Simulation summary

Task: estimate the DFT-HSE06 result for strontium orthostannate (Cmce) (external pressure of 5 GPa).
Answer: computed smallest direct gap 5.163 eV
In the lab, Sr2SnO4 (Cmce) at ambient pressure shows an optical gap of 4.6 eV (roughly, at an unstated temperature, by optical absorption).

Task: estimate the AM05 result for GaBAs2 (P-4m2).
Answer: computed smallest direct gap 0.620 eV

Q: What does GW (G0W0 from r²SCAN) give for Ba2ZrGeO6 (Fm-3m)?
A: The computed smallest direct gap is 5.820 eV.

Q: What does DFT-HSE06 give for lutetium oxyfluoride (R-3m) (in the unit cell of TbOF)?
A: The computed smallest direct gap is 6.667 eV.

Q: What does LMBJ give for BeZn4SSe4 (R3m)?
A: The computed smallest direct gap is 3.137 eV.

Q: What does DFT-HSE06 give for Mg3CdTeS3 (R3m) (-0.5% [11-20] uniaxial strain)?
A: The computed smallest direct gap is 2.585 eV.

Task: estimate the DFT (LDA) result for PbGe2SeTe2 (P3m1).
Answer: computed smallest direct gap 0.442 eV

Q: What does DFT-HSE06 give for Ge2As2S5 (P-3m1)?
A: The computed smallest direct gap is 0.901 eV.

Q: What does HLE17 give for RbLuS2 (P63/mmc)?
A: The computed smallest direct gap is 4.332 eV.

Task: estimate the DFT-HSE06 result for Rb3TaS4 (I-43m).
Answer: computed smallest direct gap 3.595 eV and orientationally averaged effective hole mass (harmonic average) 1.598 m0

Q: What does revPBE0 give for Tl3Ga3SeS2Te3 (P1) (external pressure of 1 GPa)?
A: The computed smallest direct gap is 1.462 eV.

Q: What does TASK give for Cs2HfCl4Br2 (C2/m)?
A: The computed smallest direct gap is 4.997 eV.

Q: What does HISS give for AgCuZnSnTe4 (I-4) (in the unit cell of AgCuZnGeTe4)?
A: The computed smallest direct gap is 0.790 eV.

Task: estimate the LAK result for Cu3NbS3Se (R3m).
Answer: computed smallest direct gap 2.295 eV

Task: estimate the DFT-PBEsol result for HfSiC2 (R3m).
Answer: computed smallest direct gap 1.202 eV

Task: estimate the r²SCAN+D3(BJ) result for CBr2Se4 (Pna21) (-0.75% uniaxial strain along [010]) (remark: doubtful: it relaxed to a cell whose proportions differ from the given one's by over 8%).
Answer: computed smallest direct gap 1.692 eV

Q: What does B3LYP+SOC give for CaN6 (Fddd)?
A: The computed smallest direct gap is 5.069 eV.

Task: estimate the sX-LDA result for the (010) face of magnesium fluoride (Pbcn) (5.6 Å thick film).
Answer: computed smallest direct gap 8.759 eV
Measurements on bulk MgF2 (P42/mnm) find an optical gap of 11.8 eV (single crystal, approximate one-photon absorption edge).

Q: What does DFT-r2SCAN give for Tl4O5Te (I4/m)?
A: The computed smallest direct gap is 1.692 eV.

Q: What does DFT-HSE06 give for SrCaSc2N2O2 (Pm)?
A: The computed smallest direct gap is 3.293 eV.

Task: estimate the HSE12s result for Y5AgSe8 (I-4) (+2.25% shear deformation between [001] and [100]).
Answer: computed smallest direct gap 2.585 eV and median photon energy hν for optical transitions 5.293 eV

Task: estimate the DFT-HSE06 result for the (100) face of CdHgS2 (Pna21) (14.3 Å thick film).
Answer: computed smallest direct gap 1.674 eV

Q: What does DFT-HSE06 give for LaSc3As4Se4 (Pm)?
A: The computed smallest direct gap is 0.909 eV.

Task: estimate the rVV10 result for C4H5NO3 (P212121) (at 1 GPa).
Answer: computed smallest direct gap 4.000 eV